| formula | volume of the conventional unit cell [Å³], lab-measured |
|---|---|
| Fe3C (cementite, ferromagnetic, Pnma, 16 atoms per cell, powder, 300 K, Pnma setting, energy-dispersive synchrotron XRD) | 155.2 |
| SmCo4B (P6/mmm, Z = 2) | 154.6 |
| SrPd3O4 (NaxPt3O4 type, Pm-3n, 16 atoms per cell, X-ray powder diffraction) | 197.7 |
| CsAg5Se3 (P42/mnm, Z = 4, single crystal, single-crystal X-ray diffraction) | 874.6 |
| RbAg3Se2 (C2/m, Z = 4, diffraction) | 594 |
| ErAuSn (MgAgAs type, F-43m, Z = 4, X-ray powder diffraction) | 288.3 |
| MgLa (CsCl type, Pm-3m, Z = 1) | 62.71 |
| La3Ni2O7 (bilayer Ruddlesden-Popper (2222), orthorhombic, Cmcm, Z = 4, single crystal, 300 K, single-crystal XRD) | 604.6 |
| TbMn6Sn6 (P6/mmm, 13 atoms per cell, diffraction) | 239 |
| Na3Hg2 (tetragonal, P42/mnm, Z = 4) | 566.2 |
| MoB2 (C32, P6/mmm, 3 atoms per cell) | 24.57 |
| CsCl (rock-salt, Fm-3m, Z = 4) | 348 |
| C3H2 (P-1, Z = 14, 123 K, diffraction) | 696.7 |
| Cs2NaTlF6 (Fm-3m, 40 atoms per cell, quoted from Schneider and Hoppe's 1970 synthesis paper) | 727.8 |
| TlS (TlSe type, I4/mcm, 16 atoms per cell, polycrystal, X-ray diffraction) | 409.9 |
| SrCuSb (P63/mmc, Z = 2, single crystal, single-crystal X-ray photographs) | 155.9 |